## CePdGa (space group Pnma)
r²SCAN results
energy above the ground-state hull: 0.0 meV per atom
cohesive energy: 4.50 eV/atom
density of states at the Fermi level: 0.66 per eV per atom
Sommerfeld constant without mass enhancement: 4.65 mJ/(mol K²)
density: 8.36 g/cm³

## Ca5Sn3 (space group P63/mcm)
r²SCAN results
energy above the ground-state hull: 47 meV per atom
cohesive energy: 3.24 eV/atom
density of states at the Fermi level: 0.76 per eV per atom
Sommerfeld constant without mass enhancement: 14.40 mJ/(mol K²)
density: 3.58 g/cm³
heat of formation with spin-orbit effects included: -0.719 eV/atom

## Cu2AsTe (space group P-6m2), in the Pd2AsTe lattice
PBEsol+DMFT results
γ: 5.112 mJ/(mol K²)

## SrAuGe (space group P63/mmc)
r²SCAN results
energy above the ground-state hull: 12 meV per atom
cohesive energy: 3.77 eV/atom
density of states at the Fermi level: 0.51 per eV per atom
Sommerfeld constant without mass enhancement: 3.57 mJ/(mol K²)
density: 7.77 g/cm³
heat of formation with spin-orbit effects included: -0.759 eV/atom

## KSb4F13 (space group I-4)
r²SCAN results
vib. entropy (50 K): 79 J/(mol K)
vib. entropy (100 K): 205 J/(mol K)
vib. entropy (200 K): 409 J/(mol K)
vib. entropy (298 K): 556 J/(mol K)
vib. entropy (600 K): 846 J/(mol K)
vib. entropy (1000 K): 1071 J/(mol K)

## Sc2NiAs, (010)-oriented slab, approximately 9 Å thick, indexed in the unit cell of the ordered structure
PBEsol+DMFT results
γ: 12.384 mJ/(mol K²)

## Ti3Au4Al (space group I4/mmm), (1 0 0)-oriented surface, 4.4 Å slab
PBEsol+DMFT results
γ: 88.24 mJ/(mol K²)

## Ho6Co2Ga (space group Immm)
r²SCAN results
energy above the ground-state hull: 16 meV per atom
density of states at the Fermi level: 0.66 per eV per atom
Sommerfeld constant without mass enhancement: 14.04 mJ/(mol K²)
density: 9.18 g/cm³
net magnetisation without the 4f contribution: 0.00 μB per formula unit

## wurtzite GaP
r²SCAN results
vib. entropy (50 K): 4.0 J/(mol K)
vib. entropy (100 K): 14.2 J/(mol K)
vib. entropy (200 K): 35.0 J/(mol K)
vib. entropy (298 K): 51.2 J/(mol K)
vib. entropy (600 K): 83.4 J/(mol K)
vib. entropy (1000 K): 108.4 J/(mol K)
expt.: GaP (cubic, F-43m): standard entropy 51 J/(mol K)

## Sc3RhIn3Ge2 (space group P-62m)
r²SCAN results
energy above the ground-state hull: 35 meV per atom
cohesive energy: 4.30 eV/atom
density of states at the Fermi level: 0.31 per eV per atom
Sommerfeld constant without mass enhancement: 6.57 mJ/(mol K²)
density: 6.78 g/cm³

## Cu3Ge (space group Pm-3m)
LDA results
frequency of the lowest Γ-point optical mode (negative values denote imaginary frequencies): 142.1 cm⁻¹
average linear CTE at 300 K: 17.06 10⁻⁶/K
Grüneisen parameter at 300 K: 2.489
isobaric heat capacity at 300 K: 99.68 J/(mol K)
S_298.15: 140.28 J/(mol K)

## LaZn3Ga2 (space group C2/m)
r²SCAN results
energy above the ground-state hull: 65 meV per atom
cohesive energy: 2.77 eV/atom
density of states at the Fermi level: 0.22 per eV per atom
Sommerfeld constant without mass enhancement: 3.06 mJ/(mol K²)
density: 6.95 g/cm³

## ZnInGaSe3S (space group P1)
r2SCAN+rVV10 results
constant-volume heat capacity at 50 K: 57.4 J/(mol K)
constant-volume heat capacity at 100 K: 110.6 J/(mol K)
constant-volume heat capacity at 200 K: 151.9 J/(mol K)
constant-volume heat capacity at 298 K: 163.1 J/(mol K)
constant-volume heat capacity at 600 K: 171.5 J/(mol K)
constant-volume heat capacity at 1000 K: 173.6 J/(mol K)

## RuPtNi4 (space group C2/m)
PBEsol+DMFT results
γ: 37.980 mJ/(mol K²)

## Au3Cd (space group I4/mmm)
r²SCAN results
energy above the ground-state hull: 0.0 meV per atom
cohesive energy: 2.99 eV/atom
density of states at the Fermi level: 0.24 per eV per atom
Sommerfeld constant without mass enhancement: 2.24 mJ/(mol K²)
density: 16.19 g/cm³
heat of formation with spin-orbit effects included: -0.154 eV/atom

## Ti2Cu3Al (space group Cmmm), (1 0 0)-oriented surface, 4.1 Å slab
PBEsol+DMFT results
γ: 41.322 mJ/(mol K²)

## WAl (space group P4/nmm)
PET-OMAD-S (machine-learned potential) results
frequency of the lowest Γ-point optical mode (negative values denote imaginary frequencies): 141.3 cm⁻¹
average linear CTE at 300 K: 7.320 10⁻⁶/K
Grüneisen parameter at 300 K: 1.627
isobaric heat capacity at 300 K: 45.76 J/(mol K)
S_298.15: 55.66 J/(mol K)

## La8Si3Te4S (space group R-3m)
r2SCAN+rVV10 results
energy above the ground-state hull: 9 meV per atom
cohesive energy: 5.43 eV/atom
density of states at the Fermi level: 0.33 per eV per atom
Sommerfeld constant without mass enhancement: 12.5 mJ/(mol K²)
density: 5.71 g/cm³
heat of formation with spin-orbit effects included: -1.587 eV/atom

## Li(NH3)B3H8 (space group Cc)
r2SCAN+rVV10 results
constant-volume heat capacity at 50 K: 37 J/(mol K)
constant-volume heat capacity at 100 K: 70 J/(mol K)
constant-volume heat capacity at 200 K: 117 J/(mol K)
constant-volume heat capacity at 298 K: 155 J/(mol K)
constant-volume heat capacity at 600 K: 242 J/(mol K)
constant-volume heat capacity at 1000 K: 306 J/(mol K)

## tetragonal spinel CuCr2O4
HSE06, harmonic results
HSE06 vibrational entropy S_vib at 298 K: 110.6 J/(mol K)
high-to-low edge ratio of the lowest-lying vibrational band gap with the HSE06 hybrid functional (1 for a gapless spectrum): 1
highest zone-centre mode wavenumber from HSE06 neglecting LO/TO splitting: 683 cm⁻¹
frequency of the most unstable phonon mode in HSE06 (negative, or 0 if all modes are stable): 0 cm⁻¹
lowest HSE06 optical phonon frequency at Γ (negative if imaginary): 65 cm⁻¹
average phonon frequency (HSE06): 400 cm⁻¹
expt.: standard entropy 129.8 J/(mol K) (298 K)

## Hf2IrRh (space group Fm-3m)
PBEsol+DMFT results
γ: 8.284 mJ/(mol K²)

## TiMo3 (space group Fm-3m)
PBEsol+DMFT results
γ: 8.476 mJ/(mol K²)

## cubic RuTe2, at 3 gigapascals
LDA results
frequency of the lowest Γ-point optical mode (negative values denote imaginary frequencies): 103.5 cm⁻¹
average linear CTE at 300 K: 5.895 10⁻⁶/K
Grüneisen parameter at 300 K: 1.459
isobaric heat capacity at 300 K: 70.92 J/(mol K)
S_298.15: 93.72 J/(mol K)
expt.: RuTe2 (Pa-3) at ambient pressure: heat capacity 72.42 J/(mol K) (powder, 298.15 K, adiabatic calorimetry), standard entropy 94.95 J/(mol K) (powder, 298.15 K, adiabatic calorimetry)

## BaCoO2 (space group P3121)
r2SCAN+U results
constant-volume heat capacity at 50 K: 23.6 J/(mol K)
constant-volume heat capacity at 100 K: 50.0 J/(mol K)
constant-volume heat capacity at 200 K: 76.0 J/(mol K)
constant-volume heat capacity at 298 K: 86.4 J/(mol K)
constant-volume heat capacity at 600 K: 96.0 J/(mol K)
constant-volume heat capacity at 1000 K: 98.4 J/(mol K)

## Zr2CoSi2 (space group C2/m)
r²SCAN results
energy above the ground-state hull: 0.0 meV per atom
cohesive energy: 5.98 eV/atom
density of states at the Fermi level: 0.37 per eV per atom
Sommerfeld constant without mass enhancement: 4.40 mJ/(mol K²)
density: 6.18 g/cm³

## Bi2W2O9 (space group Pbcn)
r²SCAN results
vib. entropy (50 K): 30 J/(mol K)
vib. entropy (100 K): 90 J/(mol K)
vib. entropy (200 K): 202 J/(mol K)
vib. entropy (298 K): 292 J/(mol K)
vib. entropy (600 K): 486 J/(mol K)
vib. entropy (1000 K): 644 J/(mol K)

## Eu2PI (space group R-3m)
r2SCAN+rVV10 results
energy above the ground-state hull: 0.0 meV per atom
cohesive energy: 4.12 eV/atom
density of states at the Fermi level: 0.41 per eV per atom
Sommerfeld constant without mass enhancement: 3.84 mJ/(mol K²)
density: 6.18 g/cm³
heat of formation with spin-orbit effects included: -1.671 eV/atom

## Pt9AuSn2 (space group P4/mmm)
r²SCAN results
energy above the ground-state hull: 33 meV per atom
cohesive energy: 5.32 eV/atom
density of states at the Fermi level: 0.81 per eV per atom
Sommerfeld constant without mass enhancement: 22.9 mJ/(mol K²)
density: 18.79 g/cm³
heat of formation with spin-orbit effects included: -0.202 eV/atom

## Ga-doped Ni3Sn4 (Ga on 6/12 Sn sites)
r²SCAN results
remark: it fails the test of stability
volumetric change from elements to compound: -9.97 %
formation energy relative to the pure elements: -0.252 eV/atom
E_hull (compound itself excluded from the hull): 0.085 eV/atom

## amorphous Ge27S50Te23
r2SCAN+rVV10 results
remark: a learned potential made the glass
S_vib(300 K): 4.29 k_B per atom
zero-point vibrational energy: 36.5 meV per atom

## C5H9NO2PbS (space group P21)
r2SCAN+rVV10 results
constant-volume heat capacity at 50 K: 46 J/(mol K)
constant-volume heat capacity at 100 K: 89 J/(mol K)
constant-volume heat capacity at 200 K: 148 J/(mol K)
constant-volume heat capacity at 298 K: 194 J/(mol K)
constant-volume heat capacity at 600 K: 296 J/(mol K)
constant-volume heat capacity at 1000 K: 369 J/(mol K)

## Sc6Co2Ag (space group Immm)
r²SCAN results
energy above the ground-state hull: 46 meV per atom
cohesive energy: 4.22 eV/atom
density of states at the Fermi level: 1.07 per eV per atom
Sommerfeld constant without mass enhancement: 22.59 mJ/(mol K²)
density: 4.64 g/cm³